Computed values

Compound & Symmetry & Case & Theory & Calculated band gap [eV] & experiment \\
\hline
Ca2HfNF5 & Imm2 & - & DFT-HSE06 & 4.5 & - \\
TlZnAsS$_{3}$ & Cmce, orthorhombic & start: r²SCAN & GW (G0W0 from r²SCAN) & 2.9 & - \\
MoH & Fm-3m & - & DFT-PBE & 0.0 & - \\
NaAgTiF$_{6}$ & P312, trigonal & - & r²SCAN+rVV10 & 2.7 & - \\
KICl & I4/mmm, tetragonal & - & DFT-HSE06 & 2.6 & - \\
Cs$_{2}$GdGaO$_{4}$ & I-4, tetragonal & - & DFT-r2SCAN & 3.8 & - \\
HgIBr & P42mc & - & G0W0 with spin-orbit coupling & 2.4 & HgIBr (alloy, Cmc21): band gap 2.7 eV (approximate absorption edge from UV-vis diffuse reflectance) \\
ordered Si$_{0.5}$Ge$_{0.25}$Sn$_{0.25}$ & P-4m2, tetragonal & -1% biaxial strain in the (110) plane & DFT-HSE06 & 0.8 & - \\
ordered Hf$_{0.5}$Ti$_{0.5}$O$_{2}$ & I4$_{1}$/amd, tetragonal & on the lattice of HfSiO4 & DFT-HSE06 & 5.8 & Hf0.5Ti0.5O2 (orthorhombic, Pbcn): optical gap 3.42 eV (film, annealed, indirect allowed transition, XPS Hf:Ti 0.38:0.62, optical absorption) \\
IrCu2Al & R3m & at 2.5 GPa & DFT (LDA) & 0.0 & - \\
NaBiSe$_{2}$ & R-3m, rhombohedral & - & PW91 & 1.1 & - \\
Na$_{3}$VSeS$_{3}$ & Cc, monoclinic & - & DFT-HSE06 & 1.8 & - \\